composition, source, unit cell volume [Å³]
"Pr12InPt7 (I4/mcm, 80 atoms per cell, diffraction)", experimental, 2080
"InBi (P4/nmm, 4 atoms per cell, 87 K)", experimental, 119
"Mn(OH)2 (pyrochroite, P-3m1, 5 atoms per cell)", experimental, 45
"Ba3CaRu2O9 (P63/mmc, 30 atoms per cell, diffraction)", experimental, 439
"MgSe (rock salt, Fm-3m, Z = 4, 300 K, X-ray diffraction)", experimental, 163
"H8C3S2N2 (P21/c, Z = 4, 293 K, diffraction)", experimental, 624
"NH4BF4 (cubic KClO4 type, F-43m, 40 atoms per cell, second modification)", experimental, 430
"Fe3S4 (trigonal R-3m, R-3m, hexagonal axes, Z = 3)", experimental, 360
"PrO2 (fluorite, Fm-3m, 12 atoms per cell, 298 K)", experimental, 157
"Tl (β, bcc, Im-3m, 2 atoms per cell)", experimental, 58
"Sb (α, R-3m, hexagonal axes, 6 atoms per cell, 298 K, average of several determinations, X-ray diffraction)", experimental, 181
"C3H8O4NCl (P21/c, 68 atoms per cell, 293 K, diffraction)", experimental, 660
"ZrSi (Pnma, Z = 4, powder, Debye-Scherrer XRD)", experimental, 140
"BaFe2As2 (tetragonal ThCr2Si2-type, I4/mmm, Z = 2, 175 K, neutron powder diffraction)", experimental, 203
"UMn2 (Imma, 12 atoms per cell, diffraction)", experimental, 182
"CsAlMo2O8 (P-3m1, 12 atoms per cell, diffraction)", experimental, 214